We ran AK13 on Cd2MgS2Te in I-4m2 (remark: doubtful) and found that its hole conductivity effective mass (directional harmonic mean) is 0.770 m_e. When AlPS4 (aluminum thiophosphate) in I-4 is calculated with DFT (r2SCAN), the volume per atom is 22.8 Å^3/atom. In experiments on AlPS4 (P222), the volume is 23.99 Å³/atom (diffraction). When Li3Ni3IO8 in R-3m is calculated with r2SCAN+U, the size of the spin moment per nickel atom with spin-orbit interaction included is 1.68 Bohr magnetons. We ran DFT (r2SCAN) on Mo3As in Pm-3n (on the lattice of Nb3As) and found that its resistivity ρ at 300 K is 47.3 micro-ohm cm. We ran DFT (r2SCAN) on TiV3C in Pnma and found that its Ti 3d partial density of states at the Fermi level per eV per Ti atom is 0.82, its V 3d partial density of states at the Fermi level per eV per V atom is 0.72 and its C 2p partial density of states at the Fermi level per eV per C atom is 0.075. We ran r2SCAN+rVV10 on Au2RuTe3 in C2/c (no spin) and found that its ρ_calc is 10.70 g/cm^3, its crystal binding energy relative to isolated atoms is 3.80 eV/atom and its DOS(EF) is 0.237 per eV per atom. When a germanium substitutional on silicon adjacent to a titanium substitutional on silicon in 4H-silicon carbide is calculated with hybrid DFT (HSE06), the magnetic moment (q = 0) is 0 Bohr magnetons and the magnetic moment (q = -1) is 1 Bohr magnetons. We ran r2SCAN+U on CaLaAgFeO6 in Pc and found that its Vzz at the La nucleus is 7.82 ×10²¹ V/m², its ηQ(La) is 0.53, its absolute value of the nuclear quadrupole coupling constant of lanthanum is 39.0 MHz, its frequency of the uppermost La NQR line is 8.11 MHz, its Vzz at the Fe nucleus is -8.42 ×10²¹ V/m² and its ηQ(Fe) is 0.39. When β-K2SO4-type barium orthosilicate (101) (outermost layer 2 O, subsurface Ba) is calculated with DFT (r2SCAN), the surface energy σ is 0.84 J/m^2. When Ba5Bi2O2 in P4/mmm is calculated with HSEsol, the net magnetization is 0.00 Bohr magnetons per atom. When CuC3N7H4 in P-1 is calculated with hybrid DFT (HSE06), the calculated energy band gap is 2.49 eV. We ran r2SCAN+U on MgCoRuO6 in P-31c and found that its occupation n_3d per Co atom is 7.1, its cobalt 3d band centre (filled states only, Fermi level at zero) is -2.63 eV, its occupation n_4d per Ru atom is 5.3, its ruthenium 4d band centre (filled states only, Fermi level at zero) is -5.21 eV, its occupation n_2p per O atom is 4.8 and its oxygen 2p band centre (filled states only, Fermi level at zero) is -3.42 eV. When CuZn2Ga8 in P4/mmm is calculated with DFT (r2SCAN), the unscreened free-electron (Drude) plasma energy is 9.39 eV, the smallest principal Drude plasma energy ħω_p is 8.60 eV, the lowest plasmon energy ħω_pl is 13.97 eV, the −ε1/ε2 at 633 nm is 1.7, the absorptance averaged over the solar spectrum in the opaque limit is 11 % and the T_lum (film thickness 10 nm) is 9 %. We ran DFT (PBEsol) on In3Se3S in R-3m and found that its N(E) within ~0.4 eV of EF is 0.321 states/eV per atom, its Voigt–Reuss–Hill shear modulus is 9.56 GPa, its Hill Young's modulus EH is 27.08 GPa, its second-order elastic constant C11 is 68.66 GPa, its second-order elastic constant C12 is 44.04 GPa and its second-order elastic constant C13 is 44.36 GPa. When GeSiSe3 in P-31m is calculated with r2SCAN+rVV10, the Ge phonon band center is 119 cm^-1, the Si phonon band center is 358 cm^-1 and the Se phonon band center is 133 cm^-1. We ran DFT (r2SCAN) on CuTh2(PO4)3 in C2/c and found that its square root of the per-axis mean-square displacement (MSD) of Cu at 0 K is 0.054 angstrom, its square root of the per-axis mean-square displacement (MSD) of Th at 0 K is 0.028 angstrom, its square root of the per-axis mean-square displacement (MSD) of P at 0 K is 0.040 angstrom and its square root of the per-axis mean-square displacement (MSD) of O at 0 K is 0.062 angstrom. We ran DFT (r2SCAN) on YBiCu2O2S2 in P4mm and found that its average on-site IFC (Y) is 179 N/m, its average on-site IFC (Bi) is 174 N/m, its average on-site IFC (Cu) is 40 N/m, its average on-site IFC (O) is 168 N/m and its average on-site IFC (S) is 98 N/m. When ScAmO3 in Pnma is calculated with DFT (r2SCAN), the size of the spin moment per americium atom with spin-orbit interaction included is 5.21 Bohr magnetons and the net spin moment with SOC is 5.83 μB per formula unit. We ran hybrid DFT (HSE06) on Ag2PdAuCl6 in P1 and found that its calculated minimum vertical gap between the valence and conduction bands is 1.44 eV and its calculated E_gap with SO coupling is 1.40 eV. We ran DFT (r2SCAN) on Y2MgGa3 in Fmmm and found that its plasma frequency ωp is 3.42 eV, its RMS Fermi velocity is 4.75 ×10⁵ m/s, its ρ·λ is 21.9 ×10⁻¹⁶ Ω m², its lowest Drude plasma frequency is 3.01 eV, its max. plasma freq. is 3.78 eV and its ρ × λ (best axis) is 18.5 ×10⁻¹⁶ Ω m². When a zirconium vacancy defect in HfZrO4 (HZO) in P21 is calculated with hybrid DFT (HSE06), the E(+1/0) - E_VBM is 1.07 eV, the donor ionization energy (+1/0) is 4.67 eV, the acceptor ionization energy (0/-1) is 1.53 eV, the E_CBM - E(0/-1) is 4.21 eV, the E(-1/-2) - E_VBM is 1.77 eV and the E_CBM - E(-1/-2) is 3.96 eV. When a neutral lead vacancy defect (next to 2 S and 4 Se) in Pb3SnS2Se2 in Cmmm (32-atom cell, from the pure elements) is calculated with DFT (r2SCAN), the ΔEf is 1.30 eV. We ran r2SCAN+U on PuTiF6 in P-1 and found that its absolute difference between majority- and minority-spin VBM energies is 4.61 eV and its energy of the other spin channel's band edge above the conduction band minimum is 0.98 eV. When recoil-free γ-ray resonance absorption by ruthenium-99 in GdRu2 in P63/mmc is calculated with DFT (r2SCAN), the ⟨δ⟩ relative to Ru metal is 0.13 mm/s. We ran hybrid DFT (HSE06) on the (10-2) surface of K2Ni(SO4)2·6H2O in P21/c (ending in half a plane of H over half a plane of H and H, from the bulk band edges) and found that its CBM depth below vacuum is 0.85 eV. When AgZnF5 (10-1) in C2/c is calculated with DFT (r2SCAN), the surface energy σ is 0.42 J/m^2. We ran DD-RSH-CAM on B on Al's site in Al4B6O15 in R3 (site 3a at 0 0 0) and found that its E(+1/0) - E_VBM is 2.63 eV, its donor ionization energy (+1/0) is 7.81 eV, its acceptor ionization energy (0/-1) is 7.87 eV, its E_CBM - E(0/-1) is 2.56 eV, its E(-1/-2) - E_VBM is 8.99 eV and its E_CBM - E(-1/-2) is 1.45 eV. We ran r2SCAN with HSE06 band edges on a native niobium interstitial in ScNbO4 (scandium niobate) in Pnc2 and found that its number of unpaired electrons per defect of charge +5 is 0.00, its number of unpaired electrons per defect of charge +4 is 1, its number of unpaired electrons per defect of charge +3 is 0.00, its number of unpaired electrons per defect of charge 0 is 1 and its number of unpaired electrons per defect of charge -1 is 0.00. We ran DFT (r2SCAN) on Tl2SrO4 in Pnma and found that its elastic stiffness C11 is 161 GPa, its elastic stiffness C12 is 78.3 GPa, its elastic stiffness C13 is 85.7 GPa, its elastic stiffness C22 is 192 GPa, its elastic stiffness C23 is 93.7 GPa and its elastic stiffness C33 is 193 GPa. We ran DFT (r2SCAN) on CaRuGa4 in Pmma and found that its plasma frequency ωp is 3.97 eV, its RMS Fermi velocity is 4.89 ×10⁵ m/s, its ρ·λ is 16.6 ×10⁻¹⁶ Ω m², its lowest Drude plasma frequency is 2.57 eV, its max. plasma freq. is 5.08 eV and its ρ × λ (best axis) is 10.8 ×10⁻¹⁶ Ω m². We ran hybrid DFT (HSE06) on a nickel substitutional on germanium in glassy Ge33.33O66.67 (at.%) (remark: this method failed its lab check; a learned potential made the glass) and found that its CTL standard deviation across sites, (+1/0), relative to E_VBM is 0.48 eV, its CTL standard deviation across sites, (0/-1), relative to E_VBM is 0.22 eV, its CTL standard deviation across sites, (-1/-2), relative to E_VBM is 0.20 eV and its CTL standard deviation across sites, (+1/-1), relative to E_VBM is 0.27 eV. When Bi2Ti2O7 (bismuth pyrotitanate) in C2/m is calculated with hybrid DFT (HSE06), the calculated energy band gap is 3.86 eV. Experimentally, Bi2Ti2O7 (pyrochlore, Fd-3m) has a band gap of 2.8 eV (approximate).